Calculations on the gallium aluminum antimonide GaAlSb$_2$ (P-4m2) with HSE06+SOC yield a undoped Seebeck coefficient (600 K) of -310 μV/K and a undoped Seebeck coefficient (900 K) of -216 μV/K. Calculations on intermetallic FeAuSn$_2$ (P-3m1) with r2SCAN meta-GGA yield a field gradient Vzz (Fe) of -2.59 ×10²¹ V/m², a field gradient Vzz (Sn) of 11.0 ×10²¹ V/m² and a field gradient's asymmetry (Sn) of 0.10. With r2SCAN meta-GGA, we obtain for the nickel zinc phosphide Ni$_5$ZnP (P4/mmm) an elastic constant (C11) of 282 GPa, an elastic constant (C12) of 164 GPa, an elastic constant (C13) of 158 GPa, an elastic constant (C33) of 272 GPa, an elastic constant (C44) of 104 GPa and an elastic constant (C66) of 111 GPa. With BEEF-vdW, we obtain for La3CuO2S3 (Pnma) a volume of 19.8 Å³/atom. Measurements on La3CuO2S3 (Pnma) find a volume of 19.20 Å³/atom (diffraction). Calculations on Na2FeRhO4 (P2/m) with r²SCAN+U shifted to the HSE06 gap yield a computed onset above band gap of 0.02 eV, an onset of direct absorption at 10 per μm of 3.02 eV, a direct absorption at 589 nm of 0.00 per μm and an efficiency of an ideal solar cell 0.5 μm thick by direct absorption of 12.6 %. With r²SCAN+rVV10, we obtain for intermetallic MnRh$_2$Cd$_4$ (P4/mmm) a density of states within about 0.4 eV of the Fermi level of 0.439 states/eV per atom and a largest spin moment on one atom of 4.249 μB. Calculations on Mo3B (Cmcm) with r2SCAN meta-GGA yield a formation energy of -0.24 eV/atom. With r2SCAN meta-GGA, we obtain for Ti5NbMn4 (P4/mmm) a shear modulus of 48 GPa. Calculations on Mg$_5$S$_4$Te (I-4m2) (+0.75% biaxial strain in the (001) plane) with r2SCAN meta-GGA yield a lowest optical phonon at the zone centre (negative if imaginary) of 55.38 cm⁻¹. With r²SCAN+rVV10 with HSE06 band edges, we obtain for PtSeS on GaSe an electron barrier from the lower sheet into the upper of -1.18 eV. Calculations on TaW5 (C2/m) with r2SCAN meta-GGA yield a mean Bader charge (Ta) of 0.79 e and a mean Bader charge (W) of -0.16 e. With r2SCAN meta-GGA, we obtain for the strontium nickel copper silicide SrNiCuSi (P-3m1) a volume of 18.9 Å³/atom.